{"compound": "Ba3BiN", "space_group": "Pm-3m", "method": "GGA-PBEsol", "magnetic moment per atom [Bohr magnetons per atom]": 0.00}
{"compound": "TbKS₂", "space_group": "R-3m", "method": "HSE", "remark": "4f levels left out", "calculated Eg (direct) [eV]": 3.83}
{"compound": "hematite (Fe₂O₃)", "system": "double counting: following, kelvin: 600", "method": "PBEsol+DMFT at 600 K", "magnetic-ion PDOS normalized to the total DOS at the poorer DMFT gap edge (0 when the gap is absent or determined by a wide band) [%]": 43}
{"compound": "Ge: germanium with 2 C added and 3 Ge removed, structure 5b31e2", "method": "PBEsol", "energy difference ΔE with respect to the starting configuration [eV]": -0.17}
{"compound": "Hg₃Te₂I₂", "space_group": "Pmma", "lab value": "Hg3Te2I2 (monoclinic, C2/c): band gap 2.1 eV", "method": "HSE", "calculated energy gap [eV]": 0.00}
{"compound": "alpha-quartz SiO₂", "lab value": "formation enthalpy -910.94 kJ/mol (alpha quartz)", "method": "GGA-PBEsol", "formation energy from the elements [eV/atom]": -2.88}
{"compound": "Ti2Ni3Pd3", "space_group": "P63/mmc", "method": "r²SCAN", "signed spin polarisation of the current (majority +, minority −) [%]": 0.0, "lowest plasma frequency ωp along any direction [eV]": 1.91, "plasma frequency maximized over polarization directions [eV]": 1.98, "product of bulk resistivity and electron mean free path [10⁻¹⁶ Ω m²]": 50.0, "product of bulk resistivity and mean free path along the most favourable axis [10⁻¹⁶ Ω m²]": 37.5, "worst-axis ρλ product [10⁻¹⁶ Ω m²]": 60.0}
{"compound": "SrNi2As2", "space_group": "I4/mmm", "method": "r²SCAN", "remark": "doubtful: it relaxed to a cell whose proportions differ from the given one's by over 8%", "V/N [A^3/atom]": 18.3}
{"compound": "Bi₃SrO₄Br₃", "space_group": "I4mm", "method": "HSE", "calculated Eg (direct) [eV]": 1.86}
{"compound": "ordered Cd₀.₂₅Zn₀.₇₅S", "space_group": "Cm", "method": "DFT-LDA", "V/N [A^3/atom]": 19.7}
{"compound": "ordered Sn₀.₃₇₅Si₀.₆₂₅", "space_group": "P-43m", "method": "GGA-PBEsol", "remark": "doubtful", "mean linear thermal expansivity at 300 K [ppm/K]": 3.975}
{"compound": "Na3TlI4", "space_group": "Pm-3m", "method": "r2SCAN+rVV10", "V/N [A^3/atom]": 36.0}
{"compound": "Ho₂S₃", "space_group": "Immm", "lab value": "Ho2S3 (monoclinic, P21/m): band gap 2.58 eV", "method": "HSE", "remark": "4f levels left out", "calculated Eg (direct) [eV]": 2.79}
{"compound": "NbLiSiO₅", "space_group": "Cc", "method": "r²SCAN", "V/N [A^3/atom]": 12.0}
{"compound": "ordered W₀.₅Mo₀.₅Ge₀.₅Si₁.₅", "space_group": "P4mm", "method": "revPBE", "density of electronic states g(E) within roughly 0.2 eV on either side of the Fermi level [states/eV per atom]": 0.098}
{"compound": "RuO2", "space_group": "P42/mnm", "lab value": "resistivity 35.2 μΩ cm (295 K), resistivity 36 μΩ cm (along c, 295 K, AC four-probe)", "method": "GGA-PBEsol", "minimum optical phonon frequency ω_min at the Γ point (imaginary modes negative) [cm⁻¹]": 180.0, "phonon resistivity ρph perpendicular to c at T = 300 K [micro-ohm cm]": 39.16, "ρc (phonon-limited, 300 K) [micro-ohm cm]": 40.52, "electron-phonon interaction constant lambda": 0.928, "electron mean free path (EMFP) at 300 K [nm]": 4.366}